Simulation summary

When LiLuC (No. 189) is calculated with r2SCAN, the calculated band gap is 0.00 eV.
When D022 VAl$_{3}$ is calculated with r2SCAN, the calculated band gap is 0.00 eV.
We ran PBEsol on Cs$_{2}$Ba$_{2}$Sr$_{2}$W$_{2}$O$_{11}$ (No. 1) and found that its calculated band gap is 2.80 eV.
When K$_{2}$AgVSe$_{4}$ (No. 70) is calculated with PBE, the calculated band gap is 0.99 eV.
Experiment gives GaAl2N3 (alloy, P63mc) a band gap of 4.87 eV (film, optical transmittance and reflectance). We ran PBE0@PBE on GaAl$_{2}$N$_{3}$ (No. 164) and found that its calculated band gap is 4.92 eV.
Experimentally, MgZn3O4 (alloy, P63mc) has a band gap of 3.83 eV (film, optical absorption). When MgZn$_{3}$O$_{4}$ (No. 25) (-3% biaxial strain in the (001) plane) is calculated with LAK, the calculated band gap is 1.90 eV.
When Na$_{5}$TiNb$_{3}$O$_{12}$ (No. 143) is calculated with HSE06, the calculated band gap is 4.00 eV.
As measured, FeAs2 (Pnnm) has a band gap of 0.22 eV (marcasite/loellingite type, thermal gap, from slope Eg/2kT, intrinsic above 170 K, resistivity vs temperature). We ran GW (G₀W₀@PBE) on loellingite FeAs$_{2}$ and found that its calculated band gap is 0.44 eV.
We ran r²SCAN+rVV10 on NaBe$_{4}$O$_{4}$ (No. 187) and found that its calculated band gap is 0.00 eV.
We ran HSE06 on CsLi2Sb (Fm-3m) and found that its calculated band gap is 1.23 eV.
As measured, Ga0.25Al0.75As (alloy, F-43m) has a band gap of 2.0 eV (300 K, indirect, Schottky barrier photoresponse). We ran HSE06+D3(BJ) on GaAl$_{3}$As$_{4}$ (No. 160) and found that its calculated band gap is 2.07 eV.
We ran PBEsol+D3(BJ) on BaSrF$_{4}$ (No. 227) and found that its calculated band gap is 6.28 eV.